Simulation summary

[revPBE0] InGaTe5 (space group Cmc21) (remark: doubtful: it includes the strain energy of another functional's geometry): ΔH_mix relative to In2Te5 (Cc) and Ga2Te5 (Cc) = 9.275 meV atom⁻¹
[HSE06] NiNpCl6 (space group P-31m): theoretical band gap = 3.38 eV
[r2SCAN] Na6Sr3P4S16 (space group R3m): minimum P–S interatomic distance = 2.05 Å, minimum Na–S interatomic distance = 2.77 Å, minimum Sr–S interatomic distance = 2.92 Å
[HSE06] InAlP2 (space group I-42d), P_Al: transition level ε(+2/+1) measured from the VBM = 1.32 eV, transition level ε(+2/+1) measured down from the CBM = 1.04 eV, transition level ε(+1/0) measured from the VBM = 1.36 eV, transition level ε(+1/0) measured down from the CBM = 1.00 eV, transition level ε(0/−1) measured from the VBM = 2.27 eV, transition level ε(0/−1) measured down from the CBM = 0.09 eV
[PBEsol] U2Rh2In (space group P4/mbm), (100)-oriented surface, 11.3 Å thick film: E_vac − EF = 3.26 eV
[r²SCAN with HSE06 band edges] M-type LuTaO4 (space group C2/c), Mg on Lu's site: zero-phonon line for electron capture in charge state 0 = 4.91 eV, lattice reorganization energy λ (e⁻ capture, initial q = 0) = 1.54 eV, average phonon energy ⟨ħω⟩ for electron trapping at a defect of charge 0 = 43 meV, lower limit on the Huang–Rhys factor for electron capture by a center of charge 0 = 35.8, configuration-coordinate crossing-point barrier for electron capture by the 0 charge state = 1.85 eV, free-to-bound emission peak (radiative electron capture, initial q = 0) = 3.37 eV
[HSE06] Li2TlMgSbSe4 (space group P6_3mc): theoretical band gap = 1.07 eV
[r²SCAN+rVV10] C5H5N2NaO4 (space group P-1): atomic volume = 10.2 A^3/atom [experiment: volume 10.53 Å³/atom (93 K, diffraction)]
[HSE06] In2Te3 (space group Imm2), (110) surface, ending in Te over In, from the bulk band edges: surface electron affinity χ = 4.54 eV
[HSE12] YAsS4 (space group P-1), ultrathin sheet, 1L nanosheet: surface ionization potential (IP) = 7.65 eV
[r²SCAN with spin–orbit coupling] lead dioxide (PbO2) (space group C2/m), electrons as charge carriers (remark: The undoped crystal's own electrons and holes change the coefficient by 10 μV/K or more up to 10¹⁸ per cm³ at 300 K, up to 10¹⁹ at 600 K and up to 10¹⁹ at 900 K, and the second set's often at heavier doping and lower temperature too. Those values hang on the gap, and on giving electrons and holes the same relaxation time. r2SCAN usually makes a gap too narrow. HSE06 gives these bands a gap of 0.77 eV): maximum power factor divided by relaxation time at 600 K with a Seebeck coefficient magnitude of at least 100 μV/K = 4.7 ×10¹⁰ W/(m K² s), maximum power factor divided by relaxation time at 900 K with a Seebeck coefficient magnitude of at least 100 μV/K = 7.3 ×10¹⁰ W/(m K² s)
[r2SCAN] sodium ditungstate (Na2W2O7) (space group Cmc2_1), (010)-oriented surface, top layer Na, then O: theoretical band gap at the surface = 2.65 eV
[r2SCAN] La2GaSi (space group P2_1/m): resistivity × MFP, worst axis = 135 ×10⁻¹⁶ Ω m²
[r2SCAN] CaGe2O5 (space group P-1): elastic modulus c44 = 71.2 GPa, elastic modulus c55 = 67.3 GPa, elastic modulus c66 = 80.6 GPa, elastic modulus c14 = -5.9 GPa, elastic modulus c15 = 41.6 GPa, elastic modulus c16 = -40.4 GPa
[r²SCAN+rVV10] BaTeS3 (space group Pna2_1): elastic shear modulus = 14.7 GPa, Young's modulus E = 37.8 GPa, Poisson coefficient = 0.29, ρ = 4.21 g cm⁻³, inverse volume compressibility = 29.0 GPa, universal elastic anisotropy (AU) = 0.92
[r2SCAN] Sc8CO3N3 (space group R-3m), (10-11)-oriented surface, top layer a half-occupied layer of O2N, then 4 Sc: average surface energy = 2.21 J/m², mean direction-averaged surface stress (tensile positive) = -1.3 N/m
[r2SCAN] Pt7Zn (space group Fm-3m): unscreened plasma energy of the conduction electrons = 7.31 eV, quasi-static Q_LSPR (−ε1/ε2) at 633 nm = 1.3, solar energy absorption of an opaque layer = 22 %, visible transmittance T_vis at a film thickness of 10 nm = 25 %, interband ε2 averaged over 800–2500 nm = 47
[r²SCAN+DMFT at 600 K with a fixed double counting] NbCo2 (space group C2/m), double counting: fixed, bands: r2scan, kelvin: 600: minimum of the magnetic-ion character at the VBM and at the CBM (DMFT, 0 if gapless or if the gap is set by a wide band) = 0.00 %
[HSE06] K3Ra2AmO6 (space group C2/m): theoretical lowest direct bandgap = 2.61 eV
[r2SCAN] monoclinic zirconia, F_O-Y_Zr complex: relative energy of the most stable configuration found at 3.61 Å separation (q = 0, closest pair set to zero) = 0.26 eV, relative energy of the most stable configuration found at 3.75 Å separation (q = 0, closest pair set to zero) = 0.29 eV, relative energy of the most stable configuration found at 3.96 Å separation (q = 0, closest pair set to zero) = 0.26 eV, relative energy of the most stable configuration found at 4.31 Å separation (q = 0, closest pair set to zero) = 0.29 eV, relative energy of the most stable configuration found at 4.57 Å separation (q = 0, closest pair set to zero) = 0.28 eV, relative energy of the most stable configuration found at 4.81 Å separation (q = 0, closest pair set to zero) = 0.26 eV
[r2SCAN] yttrium nitride (YN) (space group P6_3/mmc): static dielectric constant = 35.7
[r2SCAN] ScNi3 (space group P6_3/mmc): average net Bader charge per Sc atom = 1.53 e, average net Bader charge per Ni atom = -0.51 e
[r2SCAN] Y3GaOS (space group P2_1/m): unscreened plasma energy of the conduction electrons = 2.47 eV, lowest principal unscreened plasma frequency = 1.55 eV, lowest bulk plasmon energy = 14.28 eV, solar energy absorption of an opaque layer = 58 %, visible transmittance T_vis at a film thickness of 10 nm = 44 %, hyperbolic bandwidth = 0.00 eV
[r2SCAN] Zr3Ru2Au (space group P4/mmm): resistivity × MFP, worst axis = 19.5 ×10⁻¹⁶ Ω m²
[LDA] Al5As4Sb (space group Imm2), +3.6% biaxial strain in the (001) plane: atomic volume = 24.4 A^3/atom
[r2SCAN] Mg14ZrAl (space group Amm2): elastic modulus c11 = 90.5 GPa, elastic modulus c12 = 19.6 GPa, elastic modulus c13 = 25.7 GPa, elastic modulus c22 = 88.4 GPa, elastic modulus c23 = 31.9 GPa, elastic modulus c33 = 79.4 GPa
[r2SCAN] Co2NiGa8 (space group Cmmm): resistivity × MFP, worst axis = 23.7 ×10⁻¹⁶ Ω m²
[r2SCAN] Ba3InTi2O9 (space group P-3m1): theoretical band gap = 0.00 eV
[r²SCAN+rVV10] C9H6N3O7Tb (space group P-1): effective mass of electrons in the layer plane = 4.5 m_e, electron density-of-states effective mass = 5.6 m_e, 300 K effective density of conduction-band states NC = 3.3e+20 cm⁻³, energy distance from the lowest conduction band to the next = 0.17 eV, mh* = 9.7 m_e, in-plane hole effective mass = 16 m_e
[r2SCAN] PdAgSn2 (space group P-3m1): 450 nm reflectance = 72 %, 550 nm reflectance = 72 %, 633 nm reflectance = 77 %, 650 nm reflectance = 77 %
[r²SCAN+U] KLiPuCl6 (space group P-31c): electric field gradient Vzz at K = -0.59 ×10²¹ V/m², asymmetry parameter η of the K EFG tensor = 0.19, magnitude of e²qQ/h at the K site = 0.854 MHz, highest NQR transition frequency for K = 0.430 MHz, electric field gradient Vzz at Li = -0.015 ×10²¹ V/m², asymmetry parameter η of the Li EFG tensor = 0.70
[r²SCAN with spin–orbit coupling] Al2GeS4 (space group Cccm): r2SCAN band gap with spin-orbit coupling = 2.37 eV